First-principles data

formula	symmetry	case	theory	remark	result	experimental value
NdLuNi2C4	Amm2	-	DFT (r2SCAN)	-	average volume per atom 12.3 Å³/atom	-
FeSb	Cmcm	-	DFT (r2SCAN)	-	calculated band gap 0.00 eV	-
h-BN	-	+1% uniaxial strain parallel to [1-100]	GW (G₀W₀@LDA)	-	calculated band gap 4.87 eV	unstrained BN (hexagonal, P63/mmc): band gap = 6.5 eV (approximate value)
VWN2Se2	P4/mmm	-	DFT (PBE)	-	largest single-site spin moment (m_max) 0.940 μ_B	-
theta-Al2Cu	I4/mcm	Pt substituting for Cu, 1 in 8	DFT (PBE)	-	density of states N(E) averaged over approximately EF ± 0.4 eV 0.355 states/eV per atom	-
wurtzite ZnTe	-	-	DFT (PBEsol)	-	frequency of the lowest Γ-point optical mode (negative values denote imaginary frequencies) 44.23 cm^-1; lattice thermal conductivity at 300 K, averaged over x, y and z 17.01 W/(m·K); basal-plane (⊥ c) lattice thermal conductivity at T = 300 K 16.85 W/(m·K); κL,c(300 K) 17.31 W/(m·K); κl,avg (300 K, no isotope scattering) 17.64 W/(m·K)	ZnTe (F-43m): thermal conductivity = 0.18 W/(cm K), or 18 W/(m K) (300 K, lattice part), thermal conductivity = 18 W/(m K) (300 K)
Mo3CrN4	P-6m2	Vac_Mo^{0} (site 1 of 2), 32-atom supercell, elemental reference states	DFT (PBE)	doubtful: it includes the strain energy of another functional's geometry	ΔEf 0.89 eV	-
La3Pd3Bi4	I-43d	-	DFT (PBE)	-	average volume per atom 27.0 Å³/atom	-
BaPb2Bi	R-3m	-	DFT (r2SCAN)	-	theoretical density 9.04 g cm⁻³; E_coh per atom 3.02 eV atom⁻¹; DOS at EF 0.39 per eV per atom	-
AuCl	Ibam	-	r2SCAN+D4	-	E_f -0.28 eV atom⁻¹	AuCl (I41/amd): formation enthalpy = -35 kJ/mol (298 K, thermochemical tables)
Lu3InO6	Cmc2_1	-	DFT (r2SCAN)	-	theoretical density 9.40 g cm⁻³; ΔE vs. competing phases 79 meV per atom; E_coh per atom 6.52 eV atom⁻¹	-
RbO2	I4/mmm	-	PBE+D3	-	average volume per atom 21.0 Å³/atom	volume = 21.23 Å³/atom (diffraction)